Simulation summary

Task: estimate the r2SCAN meta-GGA result for CaCu3Ge4O12 (#204).
Answer: site-resolved magnetic moment (Cu) 0.68 μ_B and site-resolved magnetic moment (O) 0.08 μ_B
In the lab, it shows an ordered moment of 1.1 μB (polycrystal, for Cu, 5 K, SQUID saturation magnetization per Cu).

Q: What does PET-OMat-S (machine-learned potential) give for manganese replacing copper (site 1 of 2) in LaCu6In6 (#12) (1 of 12 replaced)?
A: The substitution energy is 0.39 eV.

Task: estimate the r2SCAN+rVV10 with HSE06 band edges result for the rhombohedral CsICl2 (10-11)/monoclinic BaBiO3 (111) heterointerface, fit 3.
Answer: valence band offset Ev(CsICl2) − Ev(BaBiO3) -1.34 eV and conduction band offset Ec(CsICl2) − Ec(BaBiO3) 1.28 eV

Task: estimate the r2SCAN+rVV10 result for C7H4Cu2N6 (#19).
Answer: electron DOS effective mass 18 m₀, conduction band effective density of states Nc at room temperature 2e+21 cm⁻³, splitting between the lowest and second-lowest conduction bands 0.00 eV, effective mass of holes 19 m₀, DOS effective mass m*_DOS (holes) 17 m₀ and valence-band effective DOS at room temperature 1.8e+21 cm⁻³

Q: What does r2SCAN meta-GGA give for Ti2Co2Pt (#127)?
A: The g(EF) is 0.54 per eV per atom.

Task: estimate the Boltzmann transport in two models of scattering (r2SCAN's bands fitted to HSE06's, with spin-orbit coupling) result for Ba2ZnSb2 (#72) (temperature: 600, bands: hse06, doping: 19).
Answer: two-signed Seebeck coefficient at 600 K 0.0 μV/K

Task: estimate the PBEsol+SOC result for FeCoNi3 (#8).
Answer: DOS near EF (about ±0.4 eV) 1.090 states/eV per atom, highest spin moment of any atom 2.675 μ_B and maximum magnitude of the site-projected orbital moment 0.072 μ_B

Q: What does r2SCAN meta-GGA give for Rh5AuAl4 (#123)?
A: The mean Bader basin volume V_Bader of Rh is 20.0 Å³, the mean Bader basin volume V_Bader of Au is 17.7 Å³ and the mean Bader basin volume V_Bader of Al is 4.9 Å³.